First-principles data

With an estimate of Ce³⁺'s light (PBEsol ΔSCF and a learned potential's force constants), we obtain for barium aluminum oxide (BaAl2O4) [#182] (remark: in a strongly distorted host) an estimated Ce³⁺ Stokes shift of 0.37 eV and an estimated spectral width of each of the two luminescence bands of trivalent cerium at 300 K of 240 meV.
With an estimate of Ce³⁺'s light (r2SCAN+U ΔSCF and a learned potential's force constants), we obtain for BaSrOI2 [C2/m] an estimated Ce³⁺ Stokes shift of 0.29 eV and an estimated spectral width of each of the two luminescence bands of trivalent cerium at 300 K of 219 meV.
With an estimate of Ce³⁺'s light (r2SCAN+U ΔSCF and a learned potential's force constants), we obtain for HeSr3Al2O6 [I4/mmm] an estimated Ce³⁺ Stokes shift of 0.35 eV and an estimated spectral width of each of the two luminescence bands of trivalent cerium at 300 K of 245 meV.